Simulation summary

r2SCAN meta-GGA gives rocksalt GaP a unit-cell edge length a of 5.119 Å, a mass density of 4.987 g/cm3 and an average nearest-neighbour interatomic distance of 2.559 Å. Experiment gives GaP (sphalerite, F-43m) a density of 4131 kg/m³, or 4.131 g/cm³. r2SCAN0 predicts that Ba2BiInS5 (Cmc2_1) has a unit-cell edge length a of 4.168 Å, a unit cell dimension b of 18.445 Å and a lattice parameter c of 12.892 Å. As measured, Ba2BiInS5 (Cmc21) has a = 4.253, b = 18.252, c = 12.685 Å (293 K, diffraction, on the paper's own axes). revTPSS predicts that hexagonal close-packed Ti has a unit-cell edge length a of 2.913 Å and a lattice parameter c of 4.616 Å. Experiment gives it a = 2.95, c = 4.684 Å (α, hP2, 298 K). PBE+U predicts that Gd2Ru4Ge5 (Cmcm) has a unit-cell edge length a of 11.21 Å, a unit cell dimension b of 6.771 Å and a lattice parameter c of 11.22 Å. r2SCAN meta-GGA gives Hf2Mn3Ga (P6_3/mmc) a unit-cell edge length a of 4.925 Å and a lattice parameter c of 8.183 Å. DFT (PBE) gives zircon-type HoVO4 a unit-cell edge length a of 7.163 Å and a lattice parameter c of 6.288 Å. Experiment gives it a = 7.06, c = 6.25 Å (diffraction). r2SCAN meta-GGA gives Zr4GaSiC2 (P-6m2) a unit-cell edge length a of 3.333 Å, a lattice parameter c of 13.81 Å, a mass density of 6.080 g/cm3 and an average nearest-neighbour interatomic distance of 2.456 Å. r2SCAN meta-GGA predicts that Mg3Hf2TiIr3Ga3 (Imm2) has a unit-cell edge length a of 4.464 Å, a unit cell dimension b of 13.38 Å, a lattice parameter c of 6.334 Å, a mass density of 11.09 g/cm3, an average nearest-neighbour interatomic distance of 2.687 Å and a distance from magnesium to the closest atom in its first coordination shell of 2.637 Å. DFT (PBEsol) gives SrAu3Ga4 (P4/mmm) a unit-cell edge length a of 4.350 Å, a lattice parameter c of 8.580 Å, a mass density of 9.791 g/cm3, an average nearest-neighbour interatomic distance of 2.709 Å and an average distance between Au and its 5 nearest neighbours of 2.634 Å. r2SCAN meta-GGA predicts that K2GeBr4 (C2/m) (biaxially strained by +0.5% in the (001) plane) has a unit-cell edge length a of 13.52 Å, a unit cell dimension b of 4.262 Å, a lattice parameter c of 8.865 Å, a mass density of 3.463 g/cm3, an average nearest-neighbour interatomic distance of 2.963 Å and a distance from germanium to the closest atom in its first coordination shell of 2.790 Å. HSE06 hybrid DFT predicts that ordered MgSe0.5S0.5 (Pmc2_1) has a unit-cell edge length a of 4.123 Å, a unit cell dimension b of 7.139 Å, a lattice parameter c of 6.618 Å, a mass density of 2.722 g/cm3 and an average nearest-neighbour interatomic distance of 2.480 Å. DFT (PBEsol) predicts that a Zn atom occupying an Ag lattice site (ZnAg) in La6AgGa (C2/m) (1/4 substitution) has a unit-cell edge length a of 7.511 Å, a unit cell dimension b of 7.515 Å, a lattice parameter c of 9.239 Å, an avg. dopant–NN distance (8 neighbors) of 3.177 Å and a volume change per atom of -0.213 %. r2SCAN meta-GGA predicts that InAl2NAs2 (P3m1) (-1.5% biaxial strain in the (0001) plane) has a unit-cell edge length a of 3.801 Å, a lattice parameter c of 9.441 Å, a mass density of 4.676 g/cm3, an average nearest-neighbour interatomic distance of 2.196 Å, a distance from indium to the closest atom in its first coordination shell of 2.287 Å and a longest center-to-vertex distance in the In coordination polyhedron of 2.287 Å. HSE06+D3 predicts that LiIn (Fd-3m) has a unit-cell edge length a of 6.636 Å. Measurements on it find a = 6.797 Å (NaTl type, powder, 300 K, X-ray Guinier diffraction). r2SCAN meta-GGA predicts that HfTi2InB (P4/mmm) has a unit-cell edge length a of 4.353 Å, a lattice parameter c of 4.535 Å, a mass density of 7.725 g/cm3 and an average nearest-neighbour interatomic distance of 2.375 Å. r2SCAN meta-GGA predicts that Cu2SnTe3 (Imm2) (biaxially strained by +0.5% in the (010) plane) has a unit-cell edge length a of 4.384 Å, a unit cell dimension b of 12.94 Å, a lattice parameter c of 6.112 Å, a mass density of 6.022 g/cm3, an average nearest-neighbour interatomic distance of 2.616 Å and a distance from copper to the closest atom in its first coordination shell of 2.579 Å. Experimentally, Cu2SnTe3 (Imm2) has a = 4.274, b = 12.833 Å (powder XRD, on the paper's own axes). Experimentally, unstrained Cu2SnTe3 (cubic, F-43m) has a density of 6.23 g/cm³. r2SCAN meta-GGA gives a Si atom occupying a Ga lattice site (SiGa) in ScZn2Ga2 (I4/mmm) (1/10 substitution) a unit-cell edge length a of 3.940 Å, a lattice parameter c of 10.78 Å, an avg. dopant–NN distance (5 neighbors) of 2.443 Å and a volume change per atom of -0.540 %. r2SCAN meta-GGA gives ordered CdS0.25Se0.5Te0.25 (P4/mmm) a unit-cell edge length a of 4.076 Å, a lattice parameter c of 11.46 Å, a mass density of 6.696 g/cm3, an average nearest-neighbour interatomic distance of 2.749 Å, a distance from tellurium to the closest atom in its first coordination shell of 2.882 Å and a longest center-to-vertex distance in the Te coordination polyhedron of 3.077 Å. DFT (PBEsol) predicts that Fe3NiS6 (R-3) has a unit-cell edge length a of 5.695 Å, a lattice parameter c of 15.02 Å, a mass density of 4.944 g/cm3 and an average nearest-neighbour interatomic distance of 2.190 Å. DFT (PBEsol) predicts that GdRu2 (P63/mmc) has a unit-cell edge length a of 5.203 Å and a lattice parameter c of 8.876 Å. Experimentally, it has a = 5.276, c = 8.904 Å (MgZn2 type (C14)). r2SCAN meta-GGA predicts that ordered Mg0.75Zn0.25O (Pmmm) (uniaxially strained by -3% along [010]) has a unit-cell edge length a of 3.011 Å, a unit cell dimension b of 4.087 Å, a lattice parameter c of 6.017 Å, a mass density of 4.537 g/cm3, an average nearest-neighbour interatomic distance of 2.044 Å and a distance from magnesium to the closest atom in its first coordination shell of 2.044 Å. r2SCAN meta-GGA gives a Lu atom occupying an Yb lattice site (LuYb) in YbBr2 (Pbcn) (1/8 substitution) (remark: doubtful) a unit-cell edge length a of 6.538 Å, a unit cell dimension b of 8.146 Å, a lattice parameter c of 7.237 Å, an avg. dopant–NN distance (6 neighbors) of 2.801 Å and a volume change per atom of -1.588 %. DFT (PBEsol) gives Co4Pd (C2/m) a unit-cell edge length a of 4.317 Å, a unit cell dimension b of 12.81 Å, a lattice parameter c of 2.546 Å, a mass density of 9.988 g/cm3, an average nearest-neighbour interatomic distance of 2.408 Å and an average distance between Pd and its 12 nearest neighbours of 2.586 Å. r2SCAN meta-GGA predicts that Ni2Cu2Al3 (I4mm) (biaxially strained by +2.4% in the (001) plane) has a unit-cell edge length a of 2.990 Å, a lattice parameter c of 19.20 Å, a mass density of 6.296 g/cm3, an average nearest-neighbour interatomic distance of 2.491 Å, a distance from aluminum to the closest atom in its first coordination shell of 2.436 Å and a longest center-to-vertex distance in the Al coordination polyhedron of 2.990 Å. DFT (PBEsol) predicts that Mg2GeSe4 (Pnma) has a unit-cell edge length a of 13.419 Å, a unit cell dimension b of 7.824 Å and a lattice parameter c of 6.309 Å. PBE+D3 gives Li2EuGeS4 (I-42m) a unit-cell edge length a of 6.468 Å and a lattice parameter c of 7.518 Å. As measured, it has a = 6.545, c = 7.696 Å. r2SCAN+D3(BJ) gives Sb2SnSe5 (P1) (biaxially strained by -2.4% in the (001) plane) a unit-cell edge length a of 6.387 Å, a unit cell dimension b of 6.683 Å, a lattice parameter c of 7.064 Å, a mass density of 4.848 g/cm3, an average nearest-neighbour interatomic distance of 2.557 Å and a distance from tin to the closest atom in its first coordination shell of 2.535 Å. r2SCAN meta-GGA predicts that Sr3PtAl2InSn2 (Amm2) has a unit-cell edge length a of 4.646 Å, a unit cell dimension b of 13.06 Å, a lattice parameter c of 7.734 Å, a mass density of 6.114 g/cm3 and an average nearest-neighbour interatomic distance of 2.968 Å. r2SCAN+D3(BJ) predicts that AgSeO3 (C2/m) has a unit-cell edge length a of 6.422 Å, a unit cell dimension b of 7.603 Å, a lattice parameter c of 7.103 Å, a mass density of 4.982 g/cm3, an average nearest-neighbour interatomic distance of 1.789 Å and an interaxial angle β in the conventional cell of 115.5 °. r2SCAN meta-GGA gives a Ga atom occupying a Si lattice site (GaSi) in CaLa2Si2 (P4/mbm) (1/12 substitution) a unit-cell edge length a of 7.838 Å, a lattice parameter c of 4.535 Å, an average distance from the dopant site to its nearest neighbor of 2.510 Å and a volume change per atom of 0.548 %. r2SCAN meta-GGA predicts that FeB4 (Pnnm) has a unit-cell edge length a of 4.515 Å, a unit cell dimension b of 5.254 Å, a lattice parameter c of 3.001 Å, a mass density of 4.623 g/cm3, an average nearest-neighbour interatomic distance of 1.755 Å and a distance from iron to the closest atom in its first coordination shell of 1.988 Å. In the lab, FeB4 (Pnnm) shows a = 4.579, b = 5.298, c = 2.999 Å (orthorhombic Pnnm, single crystal X-ray diffraction, on the paper's own axes). r2SCAN meta-GGA predicts that Na4H2O2BrCl (Pm) has a unit-cell edge length a of 6.130 Å, a unit cell dimension b of 3.698 Å, a lattice parameter c of 7.340 Å, a mass density of 2.527 g/cm3, an average nearest-neighbour interatomic distance of 1.857 Å and an interaxial angle β in the conventional cell of 107.6 °.